Calculated properties

Within r2SCAN meta-GGA, V4ZnC2S in P-6m2, #187 (remark: metallic, and in good metals electrons carry most of the heat) is found to have a carrier thermal conductivity at 300 K according to the Wiedemann–Franz law of 14 W/mK, a B/G of 1.50, a speed of longitudinal sound waves of 7.62 km/s, a shear-wave speed c_s of 4.53 km/s, an average speed of sound of 5.01 km/s, a characteristic Debye temperature Θ of 661 K and an amorphous limit of the lattice thermal conductivity of 1.8 W/mK.

Sc3Fe2Si3 in Cmcm was studied in r2SCAN meta-GGA (remark: metallic, and in good metals electrons carry most of the heat), where its B/G equals 1.29, its speed of longitudinal sound waves equals 7.21 km/s, its shear-wave speed c_s equals 4.45 km/s, its average speed of sound equals 4.91 km/s, its characteristic Debye temperature Θ equals 580 K and its amorphous limit of the lattice thermal conductivity equals 1.4 W/mK.

In the lab, GdS (Fm-3m) shows a formation enthalpy of -440 kJ/mol, or -2.28 eV/atom (298 K, solution calorimetry). Within r2SCAN meta-GGA, GdS in Fm-3m is found to have an E_f of -2.27 eV per atom.

Experimentally, PbS (Fm-3m) has a formation enthalpy of -98 kJ/mol (at 298 K, by oxide melt solution calorimetry). galena (PbS) in Fm-3m, #225 was studied in OFR2, where its E_f equals -0.62 eV per atom.